Calculated properties

Task: estimate the hybrid DFT (HSE06) result for Bi2NiRuTi2 (I-42d) (on the lattice of Zr2RuNiBi2).
Answer: nearest-neighbor distance averaged over all atoms 2.665 Å and Ti-site bond length averaged over the 4 nearest neighbours 2.728 Å

Q: What does HSEsol give for a (010)-oriented surface of In2Mg5Sr (Immm) (8.7 Å film)?
A: The calculated VBM–CBM gap is 0.0 eV.

Task: estimate the r2SCAN+rVV10 shifted to the HSE06 gap result for InBaSb (P3m1).
Answer: n(0) 4.26, electronic dielectric constant 18.1, optical constant n at 589 nm 3.93, optical birefringence (λ → ∞) 0.648, Δn(589 nm) 0.627 and direct-transition absorption onset at α = 1 × 10⁴ cm⁻¹ 0.83 eV

Task: estimate the DFT (r2SCAN) result for GaCuPdCa (R3m).
Answer: ρλ along the worst axis 23.7 ×10⁻¹⁶ Ω m²

Task: estimate the DFT (r2SCAN) result for Li2CeP2 (P-3m1).
Answer: occupation n_5d per Ce atom 2.3, occupation n_4f per Ce atom 1.0, normalized first moment of the occupied Ce 4f projected density of states about the VBM -0.44 eV, occupation n_3p per P atom 4.1 and normalized first moment of the occupied P 3p projected density of states about the VBM -1.20 eV

Q: What does DFT (r2SCAN) give for Sn2ZnHgAs4 (I-4)?
A: The density is 6.209 g cm⁻³, the nearest-neighbor distance averaged over all atoms is 2.537 Å, the a is 5.996 Å, the c is 11.95 Å and the As-site bond length averaged over the 4 nearest neighbours is 2.595 Å.

Q: What does DFT (r2SCAN) give for the 99Ru Mössbauer effect in RuSrN3 (P2/m)?
A: The chemical isomer shift of Ru relative to ruthenium metal is -0.06 mm/s, the ruthenium nuclear quadrupole coupling e²Qq is -0.81 mm/s, the principal component of the electric field gradient at the ruthenium site is -10.5 ×10²¹ V/m² and the asymmetry parameter of the electric field gradient at Ru is 0.67.

Q: What does DFT (r2SCAN) give for Pd6SiBi2 (Immm)?
A: The mean Bader effective charge Q_B of Pd is -0.34 e, the mean Bader effective charge Q_B of Si is 1.02 e and the mean Bader effective charge Q_B of Bi is 0.50 e.

Q: What does r2SCAN+rVV10 give for C4H10CuN2O4 (C2/m)?
A: The mean Bader effective charge Q_B of N is -1.16 e, the mean Bader effective charge Q_B of H is 0.28 e, the mean Bader effective charge Q_B of Cu is 1.16 e, the mean Bader effective charge Q_B of C is 0.85 e and the mean Bader effective charge Q_B of O is -1.26 e.

Task: estimate the DFT (r2SCAN) result for a Zr5Si3/Si(001) stack, with Li segregation.
Answer: interfacial energy σ 0.84 J/m^2

Task: estimate the DFT (r2SCAN) result for ScRh6Sn4 (P-6m2).
Answer: ρλ along the worst axis 24.3 ×10⁻¹⁶ Ω m²

Q: What does HSE06+SOC give for Ag3BiS3 (R3c)?
A: The intrinsic conductivity normalised by the relaxation time τ at 900 K is 0.0024 ×10¹⁸ per Ω m s.

Q: What does DFT (r2SCAN) give for Ga5Zn2Sr (Immm)?
A: The elastic stiffness constant C11 is 84.0 GPa, the elastic stiffness constant C12 is 34.6 GPa, the elastic stiffness constant C13 is 36.1 GPa, the elastic stiffness constant C22 is 148 GPa, the elastic stiffness constant C23 is 37.2 GPa and the elastic stiffness constant C33 is 105 GPa.

Q: What does r2SCAN+rVV10 give for Er(OH)2Cl (P21/m)?
A: The r.m.s. amplitude of vibration of hydrogen parallel to the a axis at 298 K is 0.166 Å, the root-mean-square displacement of hydrogen atoms along b at 298 K is 0.183 Å, the √⟨u_c²⟩ of H at 298 K is 0.125 Å, the r.m.s. amplitude of vibration of chlorine parallel to the a axis at 298 K is 0.114 Å, the root-mean-square displacement of chlorine atoms along b at 298 K is 0.097 Å and the √⟨u_c²⟩ of Cl at 298 K is 0.094 Å.

Measurements on SrPo (Fm-3m) find a volume of 39.23 Å³/atom (diffraction).
Task: estimate the DFT (r2SCAN) result for SrPo (P1) (no spin).
Answer: average volume per atom 41 Å^3/atom

Task: estimate the hybrid DFT (HSE06) result for NpCe2Ba3N6 (C2/m).
Answer: calculated VBM–CBM gap 0.0 eV

Task: estimate the DFT (PBEsol) result for GaPd3Ca2 (R-3m).
Answer: resistivity–mean free path product in the basal plane 20.85 10⁻¹⁶ Ω m², product of resistivity and electron mean free path along the c direction 10.32 10⁻¹⁶ Ω m², ν (Hill average) 0.326, longitudinal acoustic velocity (polycrystalline average) 4.607 km s⁻¹, shear sound speed (polycrystalline) 2.341 km s⁻¹ and Debye temperature derived from elastic moduli 296.4 K

Task: estimate the DFT (r2SCAN) result for Zn4AuSr5 (P4/mmm).
Answer: average volume per atom 29 Å^3/atom

Q: What does DFT (r2SCAN) give for La8Ge5Te (I-4)?
A: The elastic stiffness constant C16 is 3.8 GPa.

Q: What does DFT (r2SCAN) give for MgAgAu2 (Fm-3m)?
A: The reflectivity (450 nm) is 83 %, the reflectivity (550 nm) is 82 %, the reflectivity (633 nm) is 83 % and the reflectivity (650 nm) is 84 %.

Task: estimate the DFT (r2SCAN) result for Ba2Pt3AgSi4 (P-4m2).
Answer: imaginary part of the interband dielectric function at 0.5 eV 65, imaginary part of the interband dielectric function at 0.75 eV 51, imaginary part of the interband dielectric function at 1 eV 33, imaginary part of the interband dielectric function at 1.25 eV 22, imaginary part of the interband dielectric function at 1.5 eV 20 and imaginary part of the interband dielectric function at 2 eV 12

Task: estimate the SOGGA result for tin-site silicon (SiSn) (site 5 of 5) in Sn5Ge11 (Pm) (1 in 10) (remark: doubtful: it includes the strain energy of another functional's geometry).
Answer: substitutional energy -0.1 eV

Task: estimate the r2SCAN+U result for MnCd2PbO6 (P2_1/c).
Answer: Mn quadrupolar coupling constant C_Q (absolute value) 8.98 MHz and highest zero-field quadrupole resonance frequency of the Mn nuclei 2.69 MHz

Experimentally, Al (Fm-3m) has a Young's modulus of 70 GPa (thin rod). Experimentally, Al (fcc, Fm-3m) has a shear modulus of 26 GPa. Experimentally, Al (phase not stated) has a Poisson's ratio of 0.34 (polycrystal, 73 K, annealed).
Task: estimate the WC result for hcp Al.
Answer: density of states N(E) averaged over approximately E_F ± 0.2 eV 0.412 states/eV per atom, Fermi-surface average of v_F 15.17 10⁵ m/s, Voigt–Reuss–Hill shear modulus 20.92 GPa, Young's modulus (Voigt–Reuss–Hill average) 57.52 GPa, total energy with respect to the Pm-3n structure -47.34 meV per atom and ν (Hill average) 0.375